[r2SCAN+rVV10] Tb7RhBr12 (R-3): volume per atom = 30.9 Å³/atom
[r²SCAN] Ni2Rh6Pd (#12): principal EFG component V_zz at the Ni site = 1.02 ×10²¹ V/m², Ni quadrupolar asymmetry parameter η_Q = 0.11, magnitude of the Ni quadrupole coupling constant = 4.01 MHz, frequency of the uppermost Ni NQR line = 2.01 MHz, principal EFG component V_zz at the Pd site = 0.70 ×10²¹ V/m², Pd quadrupolar asymmetry parameter η_Q = 0.78
[r2SCAN+D4] tetradymite (Bi2Te2S): ΔH_f = -0.34 eV/atom
[r2SCAN+rVV10] Mg9FeO10(OH)2 (#156): maximum local moment m_max = 2.70 μ_B, volume magnetization μ_0M = 0.00 T, min(E_non-FM) − E_FM = -201 meV per magnetic atom
[r2SCAN+rVV10] Cs3NaZn2Cl8 (P-3m1): valence-band hole effective mass within the ab plane = 5.2 m0, hole effective mass along the c axis = 42 m0
[HISS] MnP-type NiSi (Pnma), +2.25% uniaxial strain along [010]: volume per atom = 11.7 Å³/atom; vs experiment: unstrained NiSi (Pnma): volume 12.15 Å³/atom (diffraction)
[r²SCAN] V2W(116) slab (#139): γ_surf = 3.26 J m⁻²
[r2SCAN+rVV10] KZnAs (#129): volume per atom = 23.7 Å³/atom; vs experiment: KZnAs (P63/mmc): volume 26.43 Å³/atom (diffraction)
[r²SCAN] Mg4Hf2TaV2N9 (C2/m): maximum local moment m_max = 1.28 μ_B, volume magnetization μ_0M = 0.00 T, spin polarization ratio at the Fermi energy (absolute value) = 0.00 %, min(E_non-FM) − E_FM = -115 meV per magnetic atom
[LDA] Zr6FeCd5 (Immm) (remark: doubtful: it includes the strain energy of another functional's geometry): ΔH_f = -0.14 eV/atom
[r²SCAN] TlNpO3(TeO3) (P1): distance to the convex hull = 152 meV/atom, E_coh = 4.63 eV/atom, volumetric mass density = 6.45 g cm⁻³, formation enthalpy with spin-orbit coupling = -1.773 eV/atom
[r²SCAN] lead-tin yellow type I (Pb2SnO4) (#135), temperature: 600 K: phonon frequency below which 50% of the heat is carried for a grain size of 100 nm = 35 cm-1, phonon frequency below which 90% of the heat is carried for a grain size of 100 nm = 278 cm-1
[r²SCAN] Pd6VSe2S6 (R3): ΔH_f = -0.51 eV/atom
[HSE06+D3] Mo3Po2S4 (#63), neutral S monovacancy, S-rich limit: formation energy = 3.33 eV
[mBEEF] Ca2NiCu (#160) (remark: doubtful: it includes the strain energy of another functional's geometry): ΔH_f = -0.12 eV/atom
[r²SCAN] beta-Si3N4 (P63/m), +2.25% shear strain between [0001] and [11-20] (remark: without LO-TO splitting): maximum zone-center phonon frequency (no LO-TO splitting) = 1069 cm-1; vs experiment: unstrained Si3N4 (P63/m): highest zone-centre phonon 1047 cm⁻¹ (Raman)